First-principles data

hexagonal Nb₂CSi (#187)
functional: PET-OMAD-S (machine-learned potential)
incompressibility: 196 GPa

LaRhGe3 (I4mm)
functional: the RPA on formation and cohesion (on PBEsol's orbitals)
compound formation energy from RPA total energies: -0.75 eV/atom

LiGa3 (I4/mmm), no spin
functional: r²SCAN
ΔHf: -0.15 eV/atom

SrV2Sb2 (I4/mmm)
functional: r²SCAN
largest atomic magnetic moment: 2.05 μ_B
net magnetization: 0.00 T
unsigned degree of spin polarisation at EF: 0.0 %
energy by which FM order is favored over the best competing order: -235 meV per magnetic atom

As (P-3m1)
functional: r²SCAN+rVV10
average volume per atom: 20.0 Å³/atom
observed: As (R-3m): volume = 21.30 Å³/atom (4 K, diffraction)

rhombohedral EuTeS₃ (#161)
functional: the free ion's multiplets
theoretical free-ion effective moment per f ion at room temperature: 7.9 μ_B

HgZnTe2 (P-4m2)
functional: r²SCAN+SOC
remark: doubtful: it includes the strain energy of another functional's geometry
ΔHf: -0.37 eV/atom

cubic RbCsCl₂ (#225)
functional: DD-r²SCANH with spin-orbit coupling
calculated electronic band gap: 8.56 eV